| Crystal | Symmetry | Case | Method | Mean atomic volume [Å3/atom] | experiment |
|---|---|---|---|---|---|
| antifluorite K₂Se | No. 225 | - | PET-OMAD-S (machine-learned potential) | 36.8 | volume 37.69 Å³/atom (diffraction) |
| ThCr2Si2-type Co₂ScSi₂ | - | - | rev-vdW-DF2 | 13.5 | - |
| antifluorite Rb₂S | No. 225 | uniaxial [001] strain of +2.25% | PET-MAD-S 1.6 (machine-learned potential) | 39.3 | unstrained Rb2S (Fm-3m): volume 37.31 Å³/atom (diffraction) |
| tetragonal SrPbBa₂Ti₄O₁₂ | No. 139 | - | MACE-MPA-0 (machine-learned potential) | 12.8 | - |
| monoclinic Sr₂(BH₄)I₃ | No. 6 | - | r²SCAN | 26.5 | - |
| rhombohedral ZnAl₃ZrN₅ | No. 160 | - | r2SCAN+rVV10 | 11.1 | - |
| rhombohedral SrZnSeTe | No. 160 | - | PBEsol | 26.6 | - |
| trigonal NaRhSe₂ | No. 164 | - | PBEsol | 20.1 | - |
| tetragonal Li₂Al₅H | No. 119 | - | r²SCAN | 14.7 | - |
| monoclinic SO₄Cl₂ | No. 5 | - | vdW-DF3-opt2 | 18.7 | - |
| CsCl-type PdCa | Pm-3m | - | r²SCAN | 21.5 | - |
| monoclinic Ba₂GeP₂ | No. 14 | - | r2SCAN+rVV10 | 29.4 | - |
| Nb2NiB2 | P4/mbm | - | r²SCAN | 11.2 | - |
| tetragonal TaVW₂ | No. 123 | - | r²SCAN | 15.7 | - |
| tetragonal PtAuAl₄ | No. 123 | - | r²SCAN | 17.6 | - |
| monoclinic AuAg₃In₂ | No. 6 | - | r²SCAN | 18.9 | - |
| tetragonal Ge₂Si | No. 141 | - | PBEsol | 21.7 | - |
| orthorhombic Cs₂PdBi₂ | No. 63 | - | r2SCAN+rVV10 | 39.9 | - |
| rhombohedral CaGe₃Te₄ | No. 160 | - | r2SCAN+rVV10 | 29.3 | - |
| monoclinic Sr₄Mn₇As₆Se₂ | No. 8 | - | r2SCAN+rVV10 | 24.0 | - |
| ErHS | P4/nmm | - | r²SCAN | 14.8 | - |
| orthorhombic RbAu | No. 63 | - | r²SCAN | 36.0 | RbAu (Pm-3m): volume 34.41 Å³/atom (293 K, diffraction) |
| RbAgGe2S5 | P2221 | - | r2SCAN+rVV10 | 23.7 | - |
| zinc-blende ZnTe | - | -2.4% biaxial strain parallel to (001) | LAK | 29.4 | unstrained ZnTe (F-43m): volume 28.22 Å³/atom (diffraction) |